At the r²SCAN+rVV10 level, yttrium(III) telluride (Y2Te3) (space group C2/m) shows a S_vib(50 K) of 34.5 J/(mol K), a S_vib(100 K) of 91.0 J/(mol K), a S_vib(200 K) of 167.0 J/(mol K), a S_vib(298 K) of 214.5 J/(mol K), a S_vib(600 K) of 300.5 J/(mol K) and a S_vib(1000 K) of 364.0 J/(mol K).
At the r2SCAN level, Ba2ZnO3 (space group C2/c) shows a S_vib(50 K) of 19.8 J/(mol K), a S_vib(100 K) of 60.0 J/(mol K), a S_vib(200 K) of 129.0 J/(mol K), a S_vib(298 K) of 178.8 J/(mol K), a S_vib(600 K) of 276.6 J/(mol K) and a S_vib(1000 K) of 351.6 J/(mol K).
According to r2SCAN, potassium tetraperoxotantalate (K3Ta(O2)4) (space group I-42m) has a S_vib(50 K) of 40 J/(mol K), a S_vib(100 K) of 108 J/(mol K), a S_vib(200 K) of 223 J/(mol K), a S_vib(298 K) of 311 J/(mol K), a S_vib(600 K) of 493 J/(mol K) and a S_vib(1000 K) of 640 J/(mol K).
At the r2SCAN level, Al5C3N (space group P63mc) shows a S_vib(50 K) of 1.8 J/(mol K), a S_vib(100 K) of 13.5 J/(mol K), a S_vib(200 K) of 58.5 J/(mol K), a S_vib(298 K) of 108.0 J/(mol K), a S_vib(600 K) of 230.4 J/(mol K) and a S_vib(1000 K) of 335.7 J/(mol K).
According to r2SCAN, BaRu(AsO4)2 (space group P-3) has a S_vib(50 K) of 29 J/(mol K), a S_vib(100 K) of 82 J/(mol K), a S_vib(200 K) of 180 J/(mol K), a S_vib(298 K) of 260 J/(mol K), a S_vib(600 K) of 434 J/(mol K) and a S_vib(1000 K) of 578 J/(mol K).
At the r²SCAN+rVV10 level, Ca2AsI (space group R-3m) shows a S_vib(50 K) of 22.4 J/(mol K), a S_vib(100 K) of 60.8 J/(mol K), a S_vib(200 K) of 118.4 J/(mol K), a S_vib(298 K) of 155.6 J/(mol K), a S_vib(600 K) of 224.0 J/(mol K) and a S_vib(1000 K) of 274.4 J/(mol K).
According to r2SCAN, CuAu-I-type MnPd has a S_vib(50 K) of 4.8 J/(mol K), a S_vib(100 K) of 20.4 J/(mol K), a S_vib(200 K) of 47.6 J/(mol K), a S_vib(298 K) of 65.8 J/(mol K), a S_vib(600 K) of 99.8 J/(mol K) and a S_vib(1000 K) of 125.0 J/(mol K).
According to r2SCAN, BaW2TeO9 (space group P21) has a S_vib(50 K) of 35 J/(mol K), a S_vib(100 K) of 96 J/(mol K), a S_vib(200 K) of 207 J/(mol K), a S_vib(298 K) of 295 J/(mol K), a S_vib(600 K) of 486 J/(mol K) and a S_vib(1000 K) of 642 J/(mol K).
At the r²SCAN+rVV10 level, K4BeP2 (space group R-3m) shows a S_vib(50 K) of 37.8 J/(mol K), a S_vib(100 K) of 102.9 J/(mol K), a S_vib(200 K) of 196.0 J/(mol K), a S_vib(298 K) of 257.6 J/(mol K), a S_vib(600 K) of 373.1 J/(mol K) and a S_vib(1000 K) of 460.6 J/(mol K).
According to r²SCAN+rVV10, HfP2S6 (space group Fdd2) has a S_vib(50 K) of 36.0 J/(mol K), a S_vib(100 K) of 88.2 J/(mol K), a S_vib(200 K) of 180.0 J/(mol K), a S_vib(298 K) of 250.2 J/(mol K), a S_vib(600 K) of 392.4 J/(mol K) and a S_vib(1000 K) of 503.1 J/(mol K).
At the r²SCAN+rVV10 level, Ba3Ca3As4P2 (space group P-62m) shows a S_vib(50 K) of 60 J/(mol K), a S_vib(100 K) of 175 J/(mol K), a S_vib(200 K) of 346 J/(mol K), a S_vib(298 K) of 457 J/(mol K), a S_vib(600 K) of 661 J/(mol K) and a S_vib(1000 K) of 814 J/(mol K).
According to r²SCAN+rVV10, Ba4ZrSe6 (space group R-3c) has a S_vib(50 K) of 75 J/(mol K), a S_vib(100 K) of 198 J/(mol K), a S_vib(200 K) of 365 J/(mol K), a S_vib(298 K) of 471 J/(mol K), a S_vib(600 K) of 660 J/(mol K) and a S_vib(1000 K) of 800 J/(mol K).
Experiment gives GeSe2 (phase not stated) a standard entropy of 112.6 J/(mol K) (298.15 K). At the r²SCAN+rVV10 level, germanium diselenide (GeSe2) (space group Ibam) shows a S_vib(50 K) of 23.4 J/(mol K), a S_vib(100 K) of 50.4 J/(mol K), a S_vib(200 K) of 90.3 J/(mol K), a S_vib(298 K) of 117.6 J/(mol K), a S_vib(600 K) of 168.0 J/(mol K) and a S_vib(1000 K) of 205.8 J/(mol K).
At the r2SCAN level, Sc6Pd7Al16 (space group Fm-3m) shows a S_vib(50 K) of 52 J/(mol K), a S_vib(100 K) of 218 J/(mol K), a S_vib(200 K) of 551 J/(mol K), a S_vib(298 K) of 800 J/(mol K), a S_vib(600 K) of 1279 J/(mol K) and a S_vib(1000 K) of 1641 J/(mol K).
At the r2SCAN level, Y5ScN6 (space group C2/m) shows a S_vib(50 K) of 10 J/(mol K), a S_vib(100 K) of 53 J/(mol K), a S_vib(200 K) of 160 J/(mol K), a S_vib(298 K) of 250 J/(mol K), a S_vib(600 K) of 438 J/(mol K) and a S_vib(1000 K) of 586 J/(mol K).
At the r²SCAN+U level, NiU2O6 (space group P321) shows a S_vib(50 K) of 14.4 J/(mol K), a S_vib(100 K) of 50.4 J/(mol K), a S_vib(200 K) of 131.4 J/(mol K), a S_vib(298 K) of 198.9 J/(mol K), a S_vib(600 K) of 339.3 J/(mol K) and a S_vib(1000 K) of 450.0 J/(mol K).
At the r2SCAN level, orthorhombic magnesium silicon nitride (MgSiN2) shows a S_vib(50 K) of 0.8 J/(mol K), a S_vib(100 K) of 5.2 J/(mol K), a S_vib(200 K) of 23.2 J/(mol K), a S_vib(298 K) of 43.2 J/(mol K), a S_vib(600 K) of 95.6 J/(mol K) and a S_vib(1000 K) of 141.6 J/(mol K).
According to r²SCAN+rVV10, BaV2F12 (space group C2) has a S_vib(50 K) of 50 J/(mol K), a S_vib(100 K) of 130 J/(mol K), a S_vib(200 K) of 273 J/(mol K), a S_vib(298 K) of 382 J/(mol K), a S_vib(600 K) of 612 J/(mol K) and a S_vib(1000 K) of 796 J/(mol K).
At the r²SCAN+rVV10 level, SrLaAgTe2Se (space group Cmcm) shows a S_vib(50 K) of 48.6 J/(mol K), a S_vib(100 K) of 121.2 J/(mol K), a S_vib(200 K) of 214.8 J/(mol K), a S_vib(298 K) of 272.4 J/(mol K), a S_vib(600 K) of 376.2 J/(mol K) and a S_vib(1000 K) of 452.4 J/(mol K).
According to r2SCAN, PrIr2B2 (space group Fddd) has a S_vib(50 K) of 15.5 J/(mol K), a S_vib(100 K) of 47.5 J/(mol K), a S_vib(200 K) of 99.0 J/(mol K), a S_vib(298 K) of 137.5 J/(mol K), a S_vib(600 K) of 215.0 J/(mol K) and a S_vib(1000 K) of 276.5 J/(mol K).
At the r2SCAN level, BaSnV2O8 (space group P-3) shows a S_vib(50 K) of 32 J/(mol K), a S_vib(100 K) of 86 J/(mol K), a S_vib(200 K) of 188 J/(mol K), a S_vib(298 K) of 269 J/(mol K), a S_vib(600 K) of 444 J/(mol K) and a S_vib(1000 K) of 587 J/(mol K).
According to r2SCAN, CaZr2TeO8 (space group Cmmm) has a S_vib(50 K) of 11 J/(mol K), a S_vib(100 K) of 48 J/(mol K), a S_vib(200 K) of 138 J/(mol K), a S_vib(298 K) of 218 J/(mol K), a S_vib(600 K) of 397 J/(mol K) and a S_vib(1000 K) of 542 J/(mol K).
As measured, Be4Si2O7(OH)2 (Cmc21) has a standard entropy of 172 J/(mol K) (298.15 K, quasi-adiabatic calorimetry). At the r2SCAN level, Be4Si2O7(OH)2 (space group Cmc21) shows a S_vib(50 K) of 3 J/(mol K), a S_vib(100 K) of 24 J/(mol K), a S_vib(200 K) of 90 J/(mol K), a S_vib(298 K) of 163 J/(mol K), a S_vib(600 K) of 364 J/(mol K) and a S_vib(1000 K) of 547 J/(mol K).
According to r²SCAN+rVV10, BiGaAlSe4 (space group P4/nnc) has a S_vib(50 K) of 40.6 J/(mol K), a S_vib(100 K) of 103.6 J/(mol K), a S_vib(200 K) of 196.7 J/(mol K), a S_vib(298 K) of 260.4 J/(mol K), a S_vib(600 K) of 378.0 J/(mol K) and a S_vib(1000 K) of 466.2 J/(mol K).